Calculated properties

[r²SCAN+U] Co2BaO4 in Pmmn: average volume per atom = 12.3 Å³/atom
[r2SCAN] Rh3MnH4 in Pm-3m: average volume per atom = 8.1 Å³/atom
[r2SCAN] Co2Se3 in P-31c: average volume per atom = 17.3 Å³/atom
[r2SCAN] Li3In2(PO4)3 in R-3: average volume per atom = 12.3 Å³/atom
[SevenNet-0 (machine-learned potential)] GaPd3Ca2 in R-3m: average volume per atom = 19.2 Å³/atom
[PBEsol+SOC] Mo3Pd2 in I4/mmm: average volume per atom = 14.9 Å³/atom
[r²SCAN+rVV10] Ag2PbRhCl8 in P-1: average volume per atom = 24.0 Å³/atom
[r²SCAN+rVV10] In5Ni3Cs3 in R-3m: average volume per atom = 39.0 Å³/atom
[rVV10] Ge3Si in Pmma, under biaxial strain of -3% in the (010) plane: average volume per atom = 22.2 Å³/atom
[r2SCAN] RuTcCaGe2 in I-4m2: average volume per atom = 18.3 Å³/atom
[LDA] Sn2Mn in I4/mcm: average volume per atom = 18.1 Å³/atom; vs measured: volume 20.13 Å³/atom (diffraction)
[rev-vdW-DF2] N in P-1, -1.5% uniaxial strain along [010]: average volume per atom = 20.3 Å³/atom
[r2SCAN] TaMo3BeB3 in Amm2: average volume per atom = 10.8 Å³/atom
[PET-OMat-S (machine-learned potential)] B2NP in Pmn21, under 6 GPa pressure: average volume per atom = 8.4 Å³/atom
[r2SCAN] AlCa2LiSi2 in Ibam: average volume per atom = 21.2 Å³/atom
[HSE06] SnNiPdTi in F-43m: average volume per atom = 15.2 Å³/atom